DFT results

Tl2TcCl4F2 in C2/m was studied in r2SCAN+rVV10, where its avg. Bader vol. (Tl) equals 28.3 Å3, its avg. Bader vol. (Tc) equals 11.6 Å3, its avg. Bader vol. (Cl) equals 26.1 Å3 and its avg. Bader vol. (F) equals 14.9 Å3.

Within r²SCAN, Sc substituting for Zr in ZrPtGa in P-62c (1 in 12) is found to have a unit-cell parameter a of 7.164 angstrom, a length of lattice vector c of 7.097 angstrom, a ⟨d⟩ from the doped site to its 15 NNs of 3.114 angstrom and a relative change in volume per atom of -0.121 %.

Within r2SCAN with HSE06 band edges, interstitial Si in CaSiN2 in Pbca is found to have a number of unpaired electrons per defect of charge +4 of 0.00, a number of unpaired electrons per defect of charge +2 of 0.00, a number of unpaired electrons per defect of charge 0 of 0.00, a number of unpaired electrons per defect of charge -1 of 1 and a number of unpaired electrons per defect of charge -2 of 0.00.

Within r²SCAN, Y3Rh4In in R-3m is found to have a σ_abs/V for a small spherical nanoparticle in water at λ = 400–700 nm of 21 μm²/μm³ and a σ_abs/V for a small spherical nanoparticle in water at λ = 700–1350 nm of 6.5 μm²/μm³.

Within revTPSS, RuRhPt4Al6 in I4/mmm is found to have an average DOS within approximately ±0.4 eV of the Fermi level of 0.278 states/eV per atom.

BaAgZn in P6_3/mmc was studied in r²SCAN, where its magnetization M equals 0.0 μ_B/atom.

Pt2AuBi8 in C2/m was studied in r2SCAN+rVV10, where its N_5d(EF) of Pt in states/(eV·Pt atom) equals 0.21, its N_5d(EF) of Au in states/(eV·Au atom) equals 0.10, its N_6s(EF) of Bi in states/(eV·Bi atom) equals 0.033 and its N_6p(EF) of Bi in states/(eV·Bi atom) equals 0.49.

Within SG4, substitutional Sr on the Ca site (SrCa) (13-fold site) in Ca4In2O in I4_1/amd (substituted fraction x = 1/16) (remark: doubtful: it includes the strain energy of another functional's geometry) is found to have a substitutional energy of 0.4 eV.

Within TPSS, Ag7AuSn2Sb2 in Fmm2 is found to have an average DOS within approximately ±0.4 eV of the Fermi level of 0.316 states/eV per atom.

Within r2SCAN+rVV10, AgReO2F4 in P-421m is found to have a conduction-band density-of-states effective mass of 18 m_e, a 300 K effective density of conduction-band states NC of 2e+21 cm⁻³, an energy of the next conduction band above the lowest one of 0.00 eV, a hole effective mass of 7.8 m_e, a mh* (DOS) of 17 m_e and an effective density of states in the valence band at 300 K of 1.7e+21 cm⁻³.

Within r²SCAN, IrIn6 in P4/mmm is found to have a dNN(Ir–In) of 2.76 angstrom and an In–In nearest-neighbor distance of 3.10 angstrom.

InSbTe3 in P2_1/m (absolute temperature 300 K) was studied in r2SCAN+rVV10, where its median vg of heat-carrying phonons along the κ_max direction equals 1.2 km/s and its median phonon lifetime (heat-carrying modes, κ_max direction) equals 12 ps.

CsH2AsO4 in Fdd2 was studied in r²SCAN, where its abs(CQ) for H equals 0.139 MHz, its highest zero-field quadrupole resonance frequency of the H nuclei equals 0.109 MHz, its main component Vzz of the EFG tensor at As equals -9.60 ×10²¹ V/m², its electric field gradient asymmetry η at the arsenic nucleus equals 0.58, its abs(CQ) for As equals 72.2 MHz and its highest zero-field quadrupole resonance frequency of the As nuclei equals 38.1 MHz.

Within r2SCAN shifted to the HSE06 gap, Hg(AsF6)Cl in C2 is found to have a n(0) of 1.65, a high-frequency dielectric constant of 2.71, a refractive index at 589 nm of 1.68, a Δn (long-wavelength limit) of 0.296, a birefringence at 589 nm of 0.352 and an Abbe no. of 23.

Within r²SCAN, OsO(PO4) in C2/c is found to have an electron mass in a direction 12° away from the perpendicular to the b–c plane of 2.1 m_e, an electron effective mass along the b axis of 3.3 m_e and a me* at 12° from c of 11 m_e.

Sc2Ir5GeB2 in P4/mbm was studied in r²SCAN, where its worst-axis ρ0λ equals 63.6 ×10⁻¹⁶ Ω m².

K vacancy in KErO2 in R-3m (in the growth that favours it most) was studied in r2SCAN with HSE06 band edges (remark: further charges may be stable), where its energy of formation for net charge +1 with the electron chemical potential at the VBM equals 2.10 eV, its energy of formation for net charge 0 with the electron chemical potential at the VBM equals 1.64 eV and its energy of formation for net charge -1 with the electron chemical potential at the VBM equals 2.58 eV.

Within r2SCAN+U, Ca2LaMoO6 in P-1 is found to have an elastic tensor component C44 of 56.1 GPa, an elastic tensor component C55 of 58.5 GPa, an elastic tensor component C66 of 68.5 GPa, an elastic tensor component C14 of -2.3 GPa, an elastic tensor component C15 of 11.2 GPa and an elastic tensor component C16 of 5.2 GPa.

MgIr2Al2 in P4/mbm was studied in r²SCAN, where its N_5d(EF) of Ir in states/(eV·Ir atom) equals 0.29 and its N_3p(EF) of Al in states/(eV·Al atom) equals 0.18.

KY2BiO6 in R3 (pressure: 8 GPa) was studied in GW (G0W0@HSE06), where its theoretical band gap Eg equals 4.3 eV.

Electron transport in ordered Ba0.75Sr0.25MgF4 in Cm was studied in r2SCAN+SOC, where its highest power factor normalised by the relaxation time at 300 K equals 3.1 ×10¹⁰ W/(m K² s), its highest power factor normalised by the relaxation time at 600 K equals 8.4 ×10¹⁰ W/(m K² s) and its highest power factor normalised by the relaxation time at 900 K equals 15 ×10¹⁰ W/(m K² s).

Within r²SCAN, Ti6O11(OH)2 in C2/m is found to have an elastic tensor component C11 of 105 GPa, an elastic tensor component C12 of 47.2 GPa, an elastic tensor component C13 of 65.7 GPa, an elastic tensor component C22 of 245 GPa, an elastic tensor component C23 of 85.6 GPa and an elastic tensor component C33 of 248 GPa.

Within r2SCAN+SOC, holes in Ba5Sb2O2 in P4/mmm (remark: The undoped crystal's own electrons and holes change the coefficient by 10 μV/K or more up to 10¹⁸ per cm³ at 600 K and up to 10¹⁹ at 900 K, and the second set's often at heavier doping and lower temperature too. Those values hang on the gap, and on giving electrons and holes the same relaxation time. r2SCAN usually makes a gap too narrow. HSE06 gives these bands a gap of 0.68 eV) is found to have a highest power factor normalised by the relaxation time at 300 K of 3.0 ×10¹⁰ W/(m K² s), a highest power factor normalised by the relaxation time at 600 K of 9.5 ×10¹⁰ W/(m K² s) and a highest power factor normalised by the relaxation time at 900 K of 17 ×10¹⁰ W/(m K² s).

Within r2SCAN+U, U2(C2O4)F6·2H2O in C2/c is found to have a volume of 11 Å3/atom. Experiment gives it a volume of 11.22 Å³/atom (293 K, diffraction).